Computed values

La4RhZn3 in P4/mmm, #123 / r²SCAN / energy above the convex hull: 51 meV atom⁻¹ / cohesive energy Ec: 3.61 eV per atom / total density of states (TDOS) at EF: 0.98 per eV per atom / unrenormalised electronic heat capacity coefficient: 18.48 mJ/(mol K²) / volumetric mass density: 6.93 g/cm³
ordered ScIrGe0.5Si0.5 in Pmc21, #26, element: Ge / r2SCAN, harmonic, at constant volume / r²SCAN-calculated harmonic lattice heat capacity Cv at 298 K: 68.1 J/(mol K)
CaSn2Te4 in Cmcm, #63 / r2SCAN+rVV10 / energy above the convex hull: 84 meV atom⁻¹ / cohesive energy Ec: 3.37 eV per atom / total density of states (TDOS) at EF: 0.06 per eV per atom / unrenormalised electronic heat capacity coefficient: 1.05 mJ/(mol K²) / volumetric mass density: 5.82 g/cm³ / formation energy with SOC: -0.627 eV per atom
ordered ScZr0.5Ti0.5N2 in P2/m, #10 / r²SCAN / energy above the convex hull: 35 meV atom⁻¹ / cohesive energy Ec: 6.76 eV per atom / total density of states (TDOS) at EF: 0.28 per eV per atom / unrenormalised electronic heat capacity coefficient: 2.68 mJ/(mol K²) / volumetric mass density: 5.36 g/cm³
Cr5Te6Se2 in C2/m, #12 / r²SCAN / energy above the convex hull: 10 meV atom⁻¹ / cohesive energy Ec: 3.31 eV per atom / total density of states (TDOS) at EF: 0.30 per eV per atom / unrenormalised electronic heat capacity coefficient: 9.2 mJ/(mol K²) / volumetric mass density: 6.07 g/cm³ / formation energy with SOC: -0.529 eV per atom
MnP-type rhodium silicide (RhSi) / r²SCAN / V(300 K): 13.79 Å3/atom / density ρ at T = 300 K: 7.89 g/cm³ / static bulk modulus: 200 GPa / 0 K bulk modulus: 195 GPa / 300 K bulk modulus: 191 GPa / Cp(300 K): 44.8 J/(mol K); vs measured: density = 8.071 g/cm³ (MnP type, X-ray density); RhSi (P21/c): volume = 13.04 Å³/atom (diffraction)
Sc2PtAl in Pmm2, #25 / r²SCAN / energy above the convex hull: 75 meV atom⁻¹ / cohesive energy Ec: 5.23 eV per atom / total density of states (TDOS) at EF: 0.36 per eV per atom / unrenormalised electronic heat capacity coefficient: 3.40 mJ/(mol K²) / volumetric mass density: 7.02 g/cm³ / formation energy with SOC: -0.892 eV per atom
Pd4Cu3In in I4/mmm, #139 / r²SCAN / energy above the convex hull: 0.0 meV atom⁻¹ / cohesive energy Ec: 4.11 eV per atom / total density of states (TDOS) at EF: 0.26 per eV per atom / unrenormalised electronic heat capacity coefficient: 4.96 mJ/(mol K²) / volumetric mass density: 10.68 g/cm³
NiPtRu6 in P4/nmm, #129 / PBEsol+DMFT / γel: 29.064 mJ/(mol K²)
YScZn2 in Fm-3m, #225 / r²SCAN / energy above the convex hull: 15 meV atom⁻¹ / cohesive energy Ec: 3.15 eV per atom / total density of states (TDOS) at EF: 0.85 per eV per atom / unrenormalised electronic heat capacity coefficient: 8.04 mJ/(mol K²) / volumetric mass density: 5.34 g/cm³
LiHo4Ge4 in Pnma, #62 / r²SCAN / energy above the convex hull: 0.0 meV atom⁻¹ / total density of states (TDOS) at EF: 0.37 per eV per atom / unrenormalised electronic heat capacity coefficient: 7.92 mJ/(mol K²) / volumetric mass density: 8.03 g/cm³
Cu5P in C2/m / r²SCAN / energy above the convex hull: 105 meV atom⁻¹ / cohesive energy Ec: 3.77 eV per atom / total density of states (TDOS) at EF: 0.32 per eV per atom / unrenormalised electronic heat capacity coefficient: 4.56 mJ/(mol K²) / volumetric mass density: 8.27 g/cm³